{"compound": "γ-Si₃N₄", "space_group": "Fd3̄m", "system": "+3.6% shear strain between [001] and [110]", "method": "r2SCAN+D3(BJ)", "frequency of the lowest Γ-point optical mode (negative values denote imaginary frequencies) [cm^-1]": 316.6, "average high-frequency dielectric constant": 4.889, "long-wavelength refractive index n∞ averaged over polarisation directions": 2.211, "experimental value": "unstrained Si3N4 (P63/m): electronic permittivity = 4; unstrained Si3N4 (phase not stated): refractive index = 2.03 (at 589 nm)"}
{"compound": "Cu₂Ag₃", "space_group": "C2/m", "method": "DFT (PBEsol)", "frequency of the lowest Γ-point optical mode (negative values denote imaginary frequencies) [cm^-1]": 99.81}
{"compound": "CsScTe2", "space_group": "P63/mmc", "method": "DFT (PBEsol)", "frequency of the lowest Γ-point optical mode (negative values denote imaginary frequencies) [cm^-1]": 31.87}
{"compound": "CuSe", "space_group": "Pmmn", "method": "HSE06+D3(BJ)", "frequency of the lowest Γ-point optical mode (negative values denote imaginary frequencies) [cm^-1]": 59.36}
{"compound": "WPtRh", "space_group": "P4/nmm", "system": "on the lattice of WPtCu", "method": "PET-OMat-S (machine-learned potential)", "frequency of the lowest Γ-point optical mode (negative values denote imaginary frequencies) [cm^-1]": 56.46}
{"compound": "SnPbGe4", "space_group": "Imm2", "method": "vdW-DF-cx", "frequency of the lowest Γ-point optical mode (negative values denote imaginary frequencies) [cm^-1]": 29.02}
{"compound": "ZrTaSnS6", "space_group": "P3m1", "system": "at 3 GPa", "method": "rVV10", "frequency of the lowest Γ-point optical mode (negative values denote imaginary frequencies) [cm^-1]": 32.41}
{"compound": "SrBi2S4", "space_group": "Cmcm", "method": "MACE-MPA-0+D3(BJ) (machine-learned potential)", "frequency of the lowest Γ-point optical mode (negative values denote imaginary frequencies) [cm^-1]": -48.34}